Compound & Symmetry & System & Theory & Remark & Result & observed \\
\hline
Ag2SnTe2Se & Cmc21 & - & HSE06+D3 & - & theoretical lowest direct bandgap 0.66 eV; calculated density 6.17 g cm⁻³; decomposition energy ΔEd (compound minus competing phases) 90 meV per atom & - \\
Ba2CuMo2F14 & C2/c & - & hybrid DFT (HSE06) & - & highest Mo on-site moment magnitude within atom-centered spheres 1.05 μ_B; highest Cu on-site moment magnitude within atom-centered spheres 0.79 μ_B & - \\
Y2PtN2 & I4/mmm & - & DFT (r2SCAN) & - & vib. free energy (50 K) 52 meV per atom; vib. free energy (100 K) 49 meV per atom; vib. free energy (200 K) 36 meV per atom; vib. free energy (298 K) 14 meV per atom; vib. free energy (600 K) -92 meV per atom; vib. free energy (1000 K) -290 meV per atom & - \\
Ti2O3 & Cc & - & r2SCAN+U shifted to the HSE06 gap & - & n at 589 nm along the indicatrix axis 32° from the crystallographic c axis 2.70; principal refractive index at 589 nm (3° from b) 2.98; refractive index at 589 nm for light polarized at 31° to a 3.03 & - \\
LaYInAl & P4mm & - & DFT (r2SCAN) & - & volume-normalised absorption cross-section of a small spherical particle in water over 400–700 nm 15 μm²/μm³; volume-normalised absorption cross-section of a small spherical particle in water over 700–1350 nm 3.6 μm²/μm³ & - \\
BAs(111)B with a BeS(111)A overlayer, coincidence cell 4 & - & - & r2SCAN+rVV10 with HSE06 band edges & not checked against measurements & valence-band edge of the film above that of the substrate -2.08 eV & - \\
BaMg2BiSb & Pnma & - & DFT (r2SCAN) & - & net magnetic moment μ 0.00 μ_B/atom & - \\
Fe2AlSi & P4/mmm & Mn_Fe, on 1 of 16 sublattice sites & r2SCAN+rVV10 & doubtful & electronic density of states near the Fermi level (within about 0.4 eV) 0.622 states/eV per atom; spin polarization near the Fermi level -4.23 %; M_tot per cell 3.183 μ_B; largest on-site spin moment 2.724 μ_B & - \\
Cd3ZnSTeSe2 & Amm2 & - & DFT (PBEsol) & - & bulk modulus K 51 GPa & - \\
Sc3InAl & Cmcm & - & DFT (r2SCAN) & - & volume scaling exponent of the magnetic moment 1.11 & - \\
Cs3K2AgSb2 & R-3m & - & r2SCAN+rVV10 & - & E_above_hull 0.0 meV per atom; cohesive energy per atom 2.18 eV/atom; calculated density 4.25 g cm⁻³; formation energy per atom including spin-orbit coupling -0.564 eV/atom & - \\
Sr2MgPd4Al3 & P-4m2 & - & DFT (r2SCAN) & - & Im ε_inter at ħω = 0.5 eV 90; Im ε_inter at ħω = 0.75 eV 45; Im ε_inter at ħω = 1 eV 39; Im ε_inter at ħω = 1.25 eV 27; Im ε_inter at ħω = 1.5 eV 18; Im ε_inter at ħω = 2 eV 9.7 & - \\
CdZnGe2As4 & I-4 & - & DFT (LDA) & without LO-TO splitting & ω_max(Γ) 270 cm^-1 & - \\
Pt2Al3 & P-3m1 & - & HSEsol & - & E_f -1.16 eV/atom & formation enthalpy = -475 kJ/mol (quoted from the de Boer and Pretorius compilations) \\
hafnium(IV) selenite (Hf(SeO3)2) & P21/c & electrons & r2SCAN+SOC & - & Seebeck coefficient S at T = 600 K and doping concentration 1e+18 cm⁻³ -664 μV K⁻¹; Seebeck coefficient S at T = 600 K and doping concentration 1e+19 cm⁻³ -467 μV K⁻¹; Seebeck coefficient S at T = 600 K and doping concentration 1e+20 cm⁻³ -275 μV K⁻¹; Seebeck coefficient S at T = 600 K and doping concentration 1e+21 cm⁻³ -119 μV K⁻¹ & - \\
La2Rh4AgSn3 & P-4m2 & 119Sn Mössbauer spectrum & DFT (r2SCAN) & - & average Mössbauer isomer shift (IS) referenced to CaSnO3 or SnO2 1.71 mm/s & - \\
SnCd3SSe3 & R3m & at p = 0.5 GPa & DFT (PBEsol) & - & electronic density of states near the Fermi level (within about 0.2 eV) 0.132 states/eV per atom & - \\
barium perchlorate (Ba(ClO4)2) & Fddd & holes & r2SCAN+SOC & The holes are so heavy that they may hop rather than move in bands, which the calculation assumes & Seebeck coefficient S at room temperature and doping concentration 1e+18 cm⁻³ 786 μV K⁻¹; Seebeck coefficient S at room temperature and doping concentration 1e+19 cm⁻³ 588 μV K⁻¹; Seebeck coefficient S at room temperature and doping concentration 1e+20 cm⁻³ 390 μV K⁻¹; Seebeck coefficient S at room temperature and doping concentration 1e+21 cm⁻³ 194 μV K⁻¹ & - \\
RhPdCu6 & P4/mmm & with the lattice vectors of RhNiCu6 & DFT (PBEsol) & - & e-ph resistivity at room temperature (I ∥ ab) 6.302 μΩ-cm; c-axis electron-phonon resistivity at room temperature 5.652 μΩ-cm; λep 0.177; average distance an electron travels between collisions at room temperature 16.23 nm & - \\
ScNiSn2 & Cmcm & - & DFT (r2SCAN) & - & resistivity–mean free path product along the worst axis 30.6 ×10⁻¹⁶ Ω m² & - \\
Tl3VCl6 & P21/c & - & r2SCAN+U+rVV10 & - & avg. Bader vol. (Tl) 30.4 Å³; avg. Bader vol. (V) 9.4 Å³; avg. Bader vol. (Cl) 29.7 Å³ & - \\
lithium vanadium diphosphate (LiVP2O7) & P21 & - & r2SCAN+U & - & Curie temperature TC 6.5 K; TMF 8.5 K; asymptotic Curie temperature 8.5 K; total magnon bandwidth W_mag 3.4 meV; spin-wave exchange stiffness D 11 meV Å²; exchange stiffness A 0.07 pJ/m & - \\
Au3Ag2In3 & P63/mcm & (10-11) facet, 11.0 Å slab & hybrid DFT (HSE06) & - & work function Φ 4.31 eV & - \\
CaIr2ZnSi & P4/nmm & - & DFT (r2SCAN) & metallic, and in good metals electrons carry most of the heat & bulk-to-shear modulus ratio 2.58; P-wave velocity VP 4.77 km/s; transverse elastic wave velocity vt 2.41 km/s; average sound velocity 2.71 km/s; TD 313 K; amorphous limit of the lattice thermal conductivity 0.81 W/m-K & - \\
RbAgO2 & Cmcm & - & DFT (r2SCAN) & - & mh* (∥ c) 1.2 mₑ; hole eff. mass (b direction) 11 mₑ; hole eff. mass (a direction) 25 mₑ & - \\
TaTe3Se & Ama2 & - & DFT (PBEsol) & - & lowest q = 0 optical phonon frequency ν_opt (minus sign if imaginary) 68.38 cm^-1 & - \\
Ba6SnNb4O18 & R-3m & holes & r2SCAN+SOC & - & Seebeck coefficient S at T = 900 K and doping concentration 1e+18 cm⁻³ 830 μV K⁻¹; Seebeck coefficient S at T = 900 K and doping concentration 1e+19 cm⁻³ 632 μV K⁻¹; Seebeck coefficient S at T = 900 K and doping concentration 1e+20 cm⁻³ 433 μV K⁻¹; Seebeck coefficient S at T = 900 K and doping concentration 1e+21 cm⁻³ 233 μV K⁻¹ & - \\
ScHfPt4In2 & P-6m2 & - & DFT (r2SCAN) & - & Im ε_inter at ħω = 0.5 eV 60; Im ε_inter at ħω = 0.75 eV 24; Im ε_inter at ħω = 1 eV 14; Im ε_inter at ħω = 1.25 eV 20; Im ε_inter at ħω = 1.5 eV 15; Im ε_inter at ħω = 2 eV 10 & - \\
SnPb3 & Pm-3m & - & DFT (PBEsol) & doubtful & ΔE_mix vs. Fm-3m Pb and Fm-3m Sn 10.86 meV per atom; aggregate shear-wave velocity VS 1.100 km/s; elastic Debye temperature θD 120.1 K & - \\
C16H17ClO4 & P-1 & - & r2SCAN+rVV10 shifted to the HSE06 gap & - & refractive index at 589 nm for light polarized at 27° to a 1.57; n at 589 nm along the indicatrix axis 45° from the crystallographic c axis 1.79; principal refractive index at 589 nm approximately along b* 1.90 & - \\
Ni4PtAl5 & P4/mmm & - & DFT (r2SCAN) & - & bulk modulus K 182 GPa & - \\
C14H22N2Sn & Cmcm & - & r2SCAN+rVV10 & - & theoretical energy gap 2.00 eV & - \\